First-principles data

## U(BO3)2 (P-3m1, #164)
r2SCAN+rVV10 results
formation enthalpy: -2.73 eV/atom
observed: U(BO3)2 (C2/c): formation enthalpy -2543 kJ/mol (298.15 K, reaction calorimetry)

## ScAuGe (P63mc, #186)
DFT-r2SCAN results
calculated density: 9.33 g cm⁻³
decomposition energy (negative if stable): -51 meV atom⁻¹
cohesive energy E_c: 4.56 eV/atom
density of states at the Fermi level: 0.14 per eV per atom

## CdAs2O6 (P-31m, #162), at a pressure of 3 GPa
DFT-PBEsol results
lattice parameter a: 4.879 Å
unit-cell edge length c: 4.823 Å
calculated density: 5.983 g cm⁻³
average nearest-neighbor distance: 1.902 Å
shortest Cd nearest-neighbour distance: 2.288 Å
d_max from Cd to its first coordination shell: 2.288 Å
observed: CdAs2O6 (PbSb2O6 type, P-31m) at ambient pressure: a = 4.83, c = 4.87 Å

## beta-cristobalite SiO2 (I-42d, #122), +3% equibiaxial strain in (001)
non-SCC DFTB (tight binding) results
volume per atom: 14.7 Å^3/atom
observed: unstrained SiO2 (P3221): volume 12.56 Å³/atom (diffraction)

## AgBiCdSe3 (Imm2, #44)
r2SCAN+rVV10 results
volume per atom: 23.9 Å^3/atom

## AuF (Cmcm, #63)
DFT-r2SCAN results
volume per atom: 15.2 Å^3/atom

## CsTaMoO6 (Cc, #9)
DD-r2SCANH with spin-orbit coupling results
calculated VBM–CBM gap: 4.88 eV

## Hg3Se2Cl2 (I213, #199)
HSE06+D3 results
volume per atom: 26.2 Å^3/atom
observed: volume 26.56 Å³/atom (diffraction)

## Ga5P2As3 (R3m), (11-20) surface, 4.0 Å film
DFT-PBE results
specific surface energy: 0.47 J m⁻²

## Mo3P (I-42m, #121)
PBEsol, quasi-harmonic to first order results
average linear thermal expansion coefficient from 300 to 1000 K calculated with PBEsol: 6.9 ppm/°C
average linear thermal expansion coefficient at 300 K (PBEsol): 6.3 ppm/°C
average Grüneisen parameter at 300 K (PBEsol): 1.93
PBEsol thermal pressure coefficient at 300 K: 5.14 MPa/K

## KHP2O6 (P1, #1)
the Bethe-Salpeter equation (on r2SCAN's bands) results
Bethe-Salpeter binding energy E_b of the first singlet exciton: 1.486 eV
energy of the first bright exciton relative to the lowest singlet exciton: 0.000 meV
total oscillator strength f_tot of the first bright exciton: 0.43 per nm³
first bright exciton's oscillator strength in its most strongly absorbed polarisation: 1.3 per nm³
exciton singlet–triplet splitting: 282.6 meV

## ordered CdS0.5Te0.5 (P3m1, #156)
DFT-PBEsol results
volume per atom: 29.3 Å^3/atom

## half-Heusler TaRuSb, in the unit cell of ZrRuSb
DFT-PBEsol results
calculated smallest direct gap: 1.708 eV

## ThV2O6 (C2/m)
DFT-r2SCAN results
decomposition energy (negative if stable): 39 meV atom⁻¹

## SmAgSn (P63mc, #186)
DFT-PBE results
formation enthalpy: -0.63 eV/atom

## gamma-GaSe, 2D form, layer number N = 1
SevenNet-0+D3(BJ) (machine-learned potential) results
cleavage energy: 0.31 J m⁻²